Calculated properties

compound; symmetry; system; theory; remark; result; observed
InAl2Sb2As; P3m1; -; revPBE+D3(BJ); -; conduction-band effective mass 0.06 m0; -
CsSnAsF6; R3m; -; G₀W₀@r2SCAN (with r2SCAN's spin-orbit coupling added); -; "theoretical minimum direct band gap (G0W0+SOC) 7.36 eV; theoretical direct QP gap minus fundamental QP gap (G_0W_0, SOC included) 0.00 eV"; -
RbGaMoI7; Cmc21; -; r2SCAN+rVV10; -; volume per atom 39.4 Å³ per atom; -
GaO (gallium monoxide); Imm2, orthorhombic; -; r2SCAN+rVV10; -; volume per atom 15.1 Å³ per atom; -
TiWPtCu; P4mm; -; PBEsol; without LO-TO splitting; highest Γ-point phonon frequency 262 cm⁻¹; -
Ge (germanium); -; -; PBE; -; density of electronic states g(E) within roughly 0.4 eV on either side of the Fermi level 0.042 states/eV per atom; -
ZrCaTlF₇; Cmcm, orthorhombic; -; G₀W₀@r2SCAN; -; theoretical difference between the direct and fundamental G0W0 band gaps without excitonic effects 0.08 eV; -
Rb4Ba5W7O28; P2; -; r²SCAN; without LO-TO splitting; highest Γ-point phonon frequency 963 cm⁻¹; -
antiperovskite Ca₃NSb; -; -0.8% strain applied along the [001] axis; LDA; -; volume per atom 21.3 Å³ per atom; unstrained Ca3NSb (Pm-3m): volume 22.87 Å³/atom (diffraction)
L21 InAu₂Th; -; temperature: 300; self-consistent phonons (a learned potential corrected by PBEsol, on DFT's structure as the potential relaxed it when warm); -; "static frequency of the softest superlattice mode at 300 K from SCPH using an interatomic potential corrected to PBEsol 19 cm⁻¹; static frequency of the softest cell-doubling phonon at 300 K (SCPH, PBEsol-corrected potential) 19 cm⁻¹; static frequency of the lowest zone-centre optic mode at 300 K from SCPH using a potential corrected to PBEsol 73 cm⁻¹; σ^A (300 K, SCPH, PBEsol-corrected MLIP) 0.30; average atomic volume at 300 K calculated within SCPH on a PBEsol-corrected potential 22.34 Å³ per atom; lattice vibrational contribution to the free energy at 300 K within SCPH on a PBEsol-corrected potential -82.6 meV atom⁻¹"; volume 22.09 Å³/atom (diffraction)
KNaCdTe2; P2/m; -; HSE06; -; theoretical band gap E_g 2.02 eV; -
PtPd₂Nd; P4/mmm, tetragonal; species: N2; r²SCAN; -; "energy released on N₂ uptake 1.13 eV per molecule; first-step N₂ uptake by mass 0.6 %"; -